First-principles data

Compound  Symmetry  System  lab value  Method  Result
KScPuBr6  P-31c  -  -  r²SCAN+rVV10  saturation magnetisation μ_0M_s 0.22 T
orthorhombic RbYBeTe3  Cmcm  -  -  r²SCAN+rVV10  formation energy per atom -1.22 eV atom⁻¹
KGdTe4  P4/nbm  at 300 K  -  r²SCAN+rVV10  frequency ω at which the normalized cumulative κL of 100 nm grains reaches 50% 41 1/cm; frequency ω at which the normalized cumulative κL of 100 nm grains reaches 90% 89 1/cm
orthorhombic LaAu3Al2  Cmmm  -  -  r²SCAN  volume-normalised absorption cross-section of a small spherical particle in water over 400–700 nm 21 μm²/μm³; volume-normalised absorption cross-section of a small spherical particle in water over 700–1350 nm 6.3 μm²/μm³
TiNb2Mn  I4/mmm  -  -  r²SCAN  absolute value of the nuclear quadrupole coupling constant of manganese 6.25 MHz; highest Mn NQR frequency 1.88 MHz
cubic Cs2CaCoCl6  Fm-3m  -  -  r²SCAN+U+rVV10  spacing between the uppermost valence band and the next one of like spin 0.00 eV
Fm-3m KCl(100) covered by Pca21 ZrO2(100)  -  -  -  r²SCAN+rVV10  work of separation W_sep 0.311 J/m^2; smallest cross-interface atomic separation 2.63 Å; interface dipole 0.728 eV
ZrTi3Rh6  P21/m  -  -  r²SCAN  Zr 4d electron count per atom (filled states) 2.9; DOS-weighted average of E − EF over occupied Zr 4d states -2.84 eV; Ti 3d electron count per atom (filled states) 2.7; DOS-weighted average of E − EF over occupied Ti 3d states -2.85 eV; Rh 4d electron count per atom (filled states) 8.3; DOS-weighted average of E − EF over occupied Rh 4d states -3.08 eV
orthorhombic YMgCrS4  Imma  -  -  r²SCAN  energy above the hull (EAH) 74 meV atom⁻¹; cohesive energy Ec 4.67 eV atom⁻¹; density ρ 3.21 g/cm^3
Y4PSe2O  P2/m  -  -  r²SCAN  reflectivity at 589 nm 35.09 %; refractive index at a wavelength of 589 nm 1.427; extinction coefficient at 589 nm 1.704; refractive index at a wavelength of 193 nm 2.150; extinction coefficient at 193 nm 1.705
anti-K2NiF4-type Ca4Bi2O  -  ε_[100] = +1%, uniaxial  -  HSE  conduction-band effective mass 0.24 m0
La2ZnIn3  Cm  -  -  GGA-PBEsol  average distance from the La site to its first coordination shell 3.538 Å
cubic RbLiS  F-43m  -  RbLiS (P4/nmm): volume 23.67 Å³/atom (diffraction)  LDA  cell volume per atom 27.5 Å³/atom
In3AsS3  Cm  at 600 K  -  r²SCAN+rVV10  median heat-carrier MFP 9.5 nm; median group speed of heat-conducting phonon modes 1.6 km/s; median relaxation time τ of the heat carriers 6.6 ps
MgInO2  Immm  -  -  r²SCAN  magnetization M 0.00 μ_B/atom
tetragonal Tc3Si  P42/n  -  Tc3Si (phase not stated): density 9.822 g/cm³ (X-ray)  r²SCAN  density ρ 9.65 g/cm^3; energy above the convex hull of competing phases 24 meV atom⁻¹; cohesive energy Ec 6.16 eV atom⁻¹; total DOS at the Fermi energy 0.70 per eV per atom
CsCl-type RhIn  -  (001) in-plane biaxial strain of -2%  -  HSE  lowest zone-centre optic mode frequency (negative when imaginary) 169.3 1/cm
trigonal KTlSnF6  P-31c  -  -  r²SCAN  K 3p electron count per atom (filled states) 6.0; occupied K 3p band centre relative to the VBM -10.48 eV; Tl 6s electron count per atom (filled states) 1.9; occupied Tl 6s band centre relative to the VBM -1.38 eV; Tl 6p electron count per atom (filled states) 0.3; occupied Tl 6p band centre relative to the VBM -2.80 eV
triclinic AgNbS4  P1  -  -  r²SCAN  mean Bader charge on silver atoms 0.46 e; mean Bader charge on niobium atoms 1.73 e; mean Bader charge on sulfur atoms -0.55 e
Pr2ZnSb4  P-4m2  -  -  r²SCAN, from the optical spectrum  intraband plasma energy ħω_p 4.51 eV
monoclinic LiPr(CO3)2  C2/c  -  -  r²SCAN  splitting of the top two valence bands 0.01 eV
hexagonal TaNb2AlB8  P6/mmm  -  -  r²SCAN  interband imaginary permittivity ε″ at 3 eV 15; interband imaginary permittivity ε″ at 5 eV 9.0
TaNbV2O6  R3  -  -  HSE  largest magnitude of the magnetisation integrated over one V-centred atomic sphere 2.05 Bohr magnetons; largest magnitude of the magnetisation integrated over one Nb-centred atomic sphere 0.79 Bohr magnetons
monoclinic K3GdF6  P21/c  -  -  revPBE+D3  computed Eg 4.57 eV